Simulation summary

compound	space group	case	experiment	method	remark	result
beta-PdH	-	-	a = 4.02 Å (diffraction)	LDA	-	lattice parameter along the a axis 4.040 Å
Sc₅SbTe₄	Immm	-	-	r2SCAN	-	density 5.582 g/cm3; average nearest-neighbor distance 2.925 Å; lattice parameter along the a axis 4.159 Å; b-axis lattice constant 5.886 Å; lattice parameter c 20.83 Å; mean distance d_avg of the 6 nearest atoms from the Sb site 2.903 Å
Hf2ZnN	C2/m	-	-	HSE06	-	volume per atom 15.6 Å³ per atom
PbMgF₄	Cmc2₁	-	-	HSE06	-	calculated lowest direct bandgap 6.47 eV; calculated band gap with SOC 5.91 eV; calculated minimum direct band gap with spin-orbit coupling 6.02 eV
TaNbCrMn	P4mm	-	-	r2SCAN	-	absolute local spin moment on Ta including SOC 0.18 Bohr magnetons; absolute local spin moment on Nb including SOC 0.24 Bohr magnetons; absolute local spin moment on Cr including SOC 0.97 Bohr magnetons; absolute local spin moment on Mn including SOC 0.33 Bohr magnetons; spin contribution to the total magnetic moment with SOC 0.72 μB per formula unit
CoInAl₂	Cmcm	-	-	PBEsol	without LO-TO splitting	ω_max(Γ) 335 cm^-1
Hf2NiSi	P21/m	-	-	r2SCAN	-	unscreened Drude ħω_p 3.60 eV; lowest of the three principal unscreened plasma energies 2.86 eV; lowest bulk plasmon energy 18.06 eV; plasmonic quality factor −ε_1/ε_2 at 633 nm 0.22; opaque-surface solar absorptance α_sol 45 %; T_vis of a 10 nm film 36 %
(100) ZrTeSeS surface	P2₁/m	terminated by Se over S	-	r2SCAN+rVV10	-	surface energy σ 0.32 J/m2
La₂SiO₄Se	Pbcm	N dopant on an O site, site 8e, (x, y, z) = (0.45, 0.23, 0.62), μ limit with the lowest defect E_form	-	r2SCAN with HSE06 band edges	-	defect formation energy at the valence band maximum (q = -1) 1.73 eV
Cs3RbPb2Ge2	C2	-	-	r2SCAN+rVV10	-	energy relative to competing phases 26 meV/atom
Nb₃O₇F	Cmmm	-	-	r2SCAN shifted to the HSE06 gap	-	direct absorption edge (α = 1 μm⁻¹) 3.73 eV; calculated offset of the absorption onset above the band gap 0.77 eV; direct absorption edge (α = 10 μm⁻¹) 3.97 eV; optical absorption coefficient for vertical transitions at a wavelength of 589 nm 0.00 per μm; ideal solar cell efficiency for a 0.5 μm thick absorber with direct absorption only 0.4 %
HoZnAsO	R-3m	-	-	r2SCAN+rVV10, harmonic	-	lowest optical phonon frequency ω_opt(Γ) in r2SCAN (< 0 if imaginary) 67 cm^-1; r2SCAN wavenumber of the highest optical mode at Γ excluding the non-analytical term 481 cm^-1; ω_min at cell-doubling q-points (r2SCAN, negative if imaginary) 32 cm^-1; largest imaginary phonon frequency (r2SCAN, given as negative, 0 if none) 0 cm^-1; maximum phonon frequency (r2SCAN) 583 cm^-1; r²SCAN mean phonon frequency 210 cm^-1
La₂Ni₉Al	Cmmm	-	-	r2SCAN	-	volume per atom 14.3 Å³ per atom
Mg3V2O8	R-3m	at 300 K	-	r2SCAN	-	median phonon mean free path for heat conduction 32 nm; median velocity of the phonons responsible for heat conduction 4.2 km/s; thermal-conductivity-weighted median phonon lifetime 7.6 ps
Ca2CrNbO6	I4/m	-	-	r2SCAN+U	-	formation energy -3.10 eV/atom
MnSnS₃	Pnma	at 300 kelvin	-	r2SCAN+rVV10	-	median group velocity of heat-carrying phonons along the direction of highest thermal conductivity 1.8 km/s; median τ of heat-carrying phonons along the κ_max direction 3.2 ps